Simulation summary

With r2SCANh, we obtain for zirconium disulfide (ZrS<sub>2</sub>) [#227] a mean atomic volume of 23.7 Å³/atom.
With r2SCAN + SOC, we obtain for ScBa<sub>3</sub>Te<sub>5</sub> [#193] (remark: The undoped crystal's own electrons and holes change the coefficient by 10 μV/K or more up to 10²⁰ per cm³ at 300 K, up to 10²¹ at 600 K and up to 10²¹ at 900 K, and the second set's often at heavier doping and lower temperature too. Those values, of which some even have their sign reversed, hang on the overlap, and on giving electrons and holes the same relaxation time. r2SCAN can close a real gap. HSE06 gives these bands no gap) a n<sub>i</sub> at 300 K of 1.5e+21 per cm³, a n<sub>i</sub> at 600 K of 1.5e+21 per cm³ and a n<sub>i</sub> at 900 K of 1.5e+21 per cm³.
With GGA-PBEsol, we obtain for a neutral Cu vacancy (12-fold site) in Cu<sub>5</sub>Mg [#191] (simulation box of 36 atoms) a N(E) within ~0.4 eV of E<sub>F</sub> of 0.338 states/eV per atom.
Calculations on a substitutional Hf impurity at the Bi site in tetradymite-type Bi<sub>2</sub>Se<sub>2</sub>Te (substituted fraction x = 1/14) with HSE06 hybrid DFT yield a calculated width of the largest electronic gap close to E<sub>F</sub> of 1.410 eV and a calculated energy gap between occupied and unoccupied states of 0.000 eV. Experiment gives undoped Bi2Se2Te (alloy, R-3m) a band gap of 0.25 eV (ARPES at 10-80 K).
With the Bethe-Salpeter equation (on r2SCAN's bands), we obtain for Na6Tl(N3)7 [R-3] (gap: G0W0) a BSE binding energy of the lowest singlet exciton of 2.881 eV and an exciton singlet–triplet splitting of 1075.0 meV.
Calculations on AlPd<sub>3</sub> [#221] with PET-OMat-S (machine-learned potential) yield a mean atomic volume of 14.9 Å³/atom.
With r2SCAN meta-GGA, we obtain for W<sub>5</sub>Nb [#65] an Im ε<sub>inter</sub> at ħω = 3 eV of 21 and an Im ε<sub>inter</sub> at ħω = 5 eV of 21.
With r2SCAN meta-GGA, we obtain for potassium tetrafluoroaluminate (KAlF<sub>4</sub>) [#127] an energy above the hull (EAH) of 0.0 meV atom⁻¹, a cohesive energy E<sub>c</sub> of 4.97 eV per atom and a crystal density of 3.03 g/cc.
Calculations on fluorite-type strontium chloride [#225] (-1.5% biaxial strain parallel to (001)) with GGA-PBEsol yield a lowest ω<sub>opt</sub>(Γ) (< 0 if imaginary) of 148.9 1/cm, a directionally averaged lattice thermal conductivity κ<sub>L</sub> at 300 K of 3.336 W/(m·K), a phonon thermal conductivity perpendicular to the c-axis at 300 K of 3.400 W/(m·K), a c-axis κ<sub>lat</sub> at 300 K of 3.209 W/(m·K) and a mean phonon thermal conductivity κ<sub>ph</sub> at 300 K, excluding phonon-isotope scattering of 3.366 W/(m·K). As measured, unstrained SrCl2 (Fm-3m) has a thermal conductivity of 2.3 W/(m K) (300 K) and a thermal conductivity of 2.2074 W/(m K) (ceramic, 299.01 K, 99% dense, hot pressed with 3 vol% TiO2, corrected for radiation and TiO2, radial heat flow).
With r2SCAN meta-GGA, we obtain for CuBiS<sub>2</sub> [#6] a stiffness coefficient c<sub>11</sub> of 59.5 GPa, a stiffness coefficient c<sub>12</sub> of 28.6 GPa, a stiffness coefficient c<sub>13</sub> of 26.5 GPa, a stiffness coefficient c<sub>22</sub> of 107 GPa, a stiffness coefficient c<sub>23</sub> of 51.9 GPa and a stiffness coefficient c<sub>33</sub> of 76.4 GPa.
Calculations on InSc<sub>2</sub>YN<sub>4</sub> [#139] (uniaxial strain ε = +2% along [110]) with PET-MAD-S 1.6 (machine-learned potential) yield a mean atomic volume of 12.7 Å³/atom.
With r2SCAN+rVV10, we obtain for ZrAg<sub>2</sub>Cs<sub>2</sub>S<sub>4</sub> [#21] an average net Bader charge per Cs atom of 0.81 e, an average net Bader charge per Ag atom of 0.30 e, an average net Bader charge per Zr atom of 1.97 e and an average net Bader charge per S atom of -1.05 e.
With PBE0, we obtain for a vacancy of Ge next to a vacancy of O in rutile GeO2 [P42/mnm] (remark: v_Ge–v_O can rearrange into a lower defect; v_Ge can rearrange into a lower defect) an association energy (V<sub>Ge</sub>′′′ + V<sub>O</sub><sup>••</sup> -> (V<sub>Ge</sub>–V<sub>O</sub>)′, > 0 is attractive) of 4.06 eV.
With GGA-PBEsol, we obtain for CuNaC<sub>2</sub> [#123] (+2% biaxial strain parallel to (110)) a mean atomic volume of 17.5 Å³/atom.
Calculations on InPd<sub>14</sub>Cr [#123] with r2SCAN meta-GGA yield a Cr–Pd nearest-neighbor distance of 2.75 Å, a Pd–Pd nearest-neighbor distance of 2.75 Å and a Pd–In nearest-neighbor distance of 2.78 Å.
Calculations on Ga<sub>3</sub>Ru<sub>2</sub>La<sub>2</sub> [#2] with r2SCAN meta-GGA yield a real permittivity ε′ at 633 nm of 0.83 and a dielectric loss factor ε″ at 633 nm wavelength of 22.
Calculations on T2-MgAl2C2 [P-3m1] with HSE06 hybrid DFT yield an ε<sub>inf</sub> of 7.14, an index of refraction (n) of 2.67, an optical birefringence of 0.176, a R (below E<sub>g</sub>) of 0.207 and an electronic polarizability α<sub>e</sub> of 9.14 Å³ per formula unit.
Calculations on IrNb<sub>3</sub>P<sub>6</sub>O<sub>24</sub> [#146] with r2SCAN meta-GGA yield a stiffness coefficient c<sub>11</sub> of 126 GPa, a stiffness coefficient c<sub>12</sub> of 22.8 GPa, a stiffness coefficient c<sub>13</sub> of 47.3 GPa, a stiffness coefficient c<sub>33</sub> of 75.5 GPa, a stiffness coefficient c<sub>44</sub> of 56.4 GPa and a stiffness coefficient c<sub>14</sub> of -12.6 GPa.
Calculations on CoMn2S4 [C2/m] with r2SCAN meta-GGA yield a worst-axis ρ<sub>0λ</sub> of 54.5 ×10⁻¹⁶ Ω m² and a current spin polarisation P of 100 %.
With LAK, we obtain for Fe3Al [Fm-3m] a formation energy of -0.07 eV per atom. Experiment gives it a formation enthalpy of -78 kJ/mol (assessed experimental data).
Calculations on KSbBr<sub>4</sub> [#15] with r2SCAN+rVV10 yield an energy above the hull (EAH) of 47 meV atom⁻¹, a cohesive energy E<sub>c</sub> of 2.69 eV per atom, a crystal density of 3.55 g/cc and a formation energy per atom including spin-orbit coupling of -1.076 eV per atom.
Calculations on Ti<sub>3</sub>ZrN<sub>4</sub> [#65] with r2SCAN meta-GGA yield a r.m.s. amplitude of vibration of nitrogen parallel to the a axis at 298 K of 0.059 Å, a root-mean-square displacement of nitrogen atoms along b at 298 K of 0.062 Å and a u<sub>rms</sub> of N along c at 298 K of 0.059 Å.
With r2SCAN meta-GGA, we obtain for Sr2ZnZrS5 [Cmc21] an electron–LO-phonon coupling constant α<sub>e</sub> of 2.35, an electron polaron binding energy E<sub>p</sub> of 73 meV, an electron polaron mass of 1.1 m₀, a valence-band Fröhlich constant of 2.54, a stabilisation energy of the hole polaron of 80 meV and a polaronic hole mass of 1.5 m₀.
Calculations on GaAuPdZr [#216] with r2SCAN meta-GGA yield an electronic DOS at the Fermi energy of 0.39 per eV per atom.